Simulation summary

| crystal | space group | theory | formation enthalpy [eV atom⁻¹] | expt. |
|---|---|---|---|---|
| Cu2InO4 | I41/a | HSE06 | -0.84 | - |
| NaO5PZr | C2/c | r²SCAN | -2.94 | - |
| AlC2Nb2Zr | P63/mmc | PET-OMAD-S (machine-learned potential) | -0.71 | - |
| C16H12F4N2O3S | P-1 | r2SCAN+rVV10 | -0.42 | - |
| AuRhS2 | R-3m | HSE06 | -0.59 | - |
| Na3PaS6U2 | C2/m | r²SCAN | -1.75 | - |
| Ru3Si | P21/m | r²SCAN | -0.30 | - |
| Er2S6SbTl3 | C2/m | r2SCAN+rVV10 | -1.29 | - |
| CuGa7Gd8O24 | P21/c | r²SCAN | -2.84 | - |
| AgTiZr | I4mm | LDA | -0.09 | - |
| BaLa2S5Zn | I4/mcm | r²SCAN | -2.18 | - |
| norsethite BaC2MgO6 | R-3m | r²SCAN | -2.33 | formation enthalpy -2351 kJ/mol (powder, 298.15 K, temperature dependence of the solubility product) |
| AcHTe | P-6m2 | r2SCAN+rVV10 | -1.51 | - |
| HfOTiZr2 | P4/mmm | r²SCAN | -1.16 | - |
| In3IrSc4 | P4/mmm | r²SCAN | -0.70 | - |
| Cl12RhSc7 | R-3 | r²SCAN | -2.09 | - |